Task: estimate the MS2 result for pyrochlore neodymium zirconate.
Answer: volume 13.8 Å³ per atom
Experiment gives it a volume of 13.86 Å³/atom (diffraction).

Task: estimate the r²SCAN+rVV10 result for C20H12FIO2S (P-1).
Answer: volume 11.2 Å³ per atom

Q: What does r²SCAN+rVV10 give for Pb2SnGeTe4 (Cm)?
A: The volume is 31.9 Å³ per atom.

Task: estimate the DFT-LDA result for SnGeAs2 (I-42d).
Answer: volume 23.4 Å³ per atom

Task: estimate the r2SCAN meta-GGA result for BeZn2 (P4/mmm).
Answer: volume 13.6 Å³ per atom

Q: What does WC give for chalcopyrite copper indium sulfide (I-42d)?
A: The volume is 21.1 Å³ per atom.
When CuInS2 (I-42d) is measured, the volume is 21.22 Å³/atom (diffraction).

Task: estimate the rev-vdW-DF2 result for HfSnS2Te2 (P3m1) (under uniaxial strain of +3% in the [11-20] direction).
Answer: volume 28.0 Å³ per atom

Task: estimate the r2SCAN meta-GGA result for TiAu4Zn3 (P4/mmm).
Answer: volume 16.0 Å³ per atom

Task: estimate the DFT (PBEsol) result for Zr3SiS (Cmcm).
Answer: volume 18.8 Å³ per atom

Task: estimate the r2SCAN meta-GGA result for Ba2SbO4 (I4/mmm).
Answer: volume 17.2 Å³ per atom

Q: What does r2SCAN meta-GGA give for Nb5CrRu10B4 (P4/m)?
A: The volume is 13.0 Å³ per atom.

Q: What does r²SCAN+U give for Ac2CuPdO6 (P21/c)?
A: The volume is 12.9 Å³ per atom.

Q: What does r²SCAN+rVV10 give for Cs2PaSe3 (C2/m)?
A: The volume is 36.6 Å³ per atom.

Task: estimate the r2SCAN meta-GGA result for NaCl-type mercury sulfide.
Answer: volume 21.0 Å³ per atom
Measurements on HgS (F-43m) find a volume of 25.05 Å³/atom (diffraction).

Q: What does r²SCAN+D3(BJ) give for C10H24Cu2N4O8 (P-1) (at 2 GPa) (remark: not the ground state)?
A: The volume is 7.6 Å³ per atom.
Experiment gives C10H24Cu2N4O8 (P-1) at ambient pressure a volume of 8.57 Å³/atom (123 K, diffraction).

Task: estimate the HSE06 hybrid DFT result for Mg3Zn2Sn (P4/mmm).
Answer: volume 20.0 Å³ per atom

Task: estimate the r2SCAN meta-GGA result for a chemically disordered alloy of Hf1.25Y3.75Ge4 (Pnma) (remark: The cell didn't keep the structure that is given, since it was strained by 6%, so its values are those of a distorted form).
Answer: volume 22.7 Å³ per atom

Task: estimate the r²SCAN+rVV10 result for ZnGaPO (P21) (no spin).
Answer: volume 16.0 Å³ per atom

Q: What does HSE06 hybrid DFT give for KAgHgS2 (C2/m) (under biaxial strain of +3% in the (010) plane)?
A: The volume is 29.4 Å³ per atom.

Q: What does r²SCAN+rVV10 give for Nd2BiO2 (I4/mmm)?
A: The volume is 22.1 Å³ per atom.

Q: What does r2SCAN meta-GGA give for CaCo2O4 (Pnma)?
A: The volume is 9.3 Å³ per atom.

Task: estimate the r2SCAN meta-GGA result for Ag2NiAl4 (R-3m).
Answer: volume 15.8 Å³ per atom

Task: estimate the r²SCAN+rVV10 result for C6H3Br3N2 (Pca21).
Answer: volume 14.9 Å³ per atom
In the lab, it shows a volume of 15.49 Å³/atom (173 K, diffraction).

Q: What does SevenNet-0 (machine-learned potential) give for In3ScAl2Sb6 (Pmm2)?
A: The volume is 34.3 Å³ per atom.

Q: What does r2SCAN meta-GGA give for Au6Zn7 (R-3m)?
A: The volume is 15.6 Å³ per atom.

Task: estimate the HSE06 hybrid DFT result for cadmium tin phosphide chalcopyrite.
Answer: volume 25.5 Å³ per atom

Task: estimate the r2SCAN meta-GGA result for CoPd (R-3m).
Answer: volume 13.1 Å³ per atom

Q: What does HSE12s give for TiPdCuGa (F-43m)?
A: The volume is 14.2 Å³ per atom.

Q: What does HSE06+D3 give for gold monosulfide (AuS) (C2/m)?
A: The volume is 22.6 Å³ per atom.

Q: What does r2SCAN meta-GGA give for LiCeOSe (P4/nmm)?
A: The volume is 18.5 Å³ per atom.

Q: What does HSE06 hybrid DFT give for Cs2Sn2Br4ClI (Amm2)?
A: The volume is 41.1 Å³ per atom.

Task: estimate the r2SCAN meta-GGA result for Zr5Al3C2 (Cmcm) (spin-unpolarized).
Answer: volume 17.3 Å³ per atom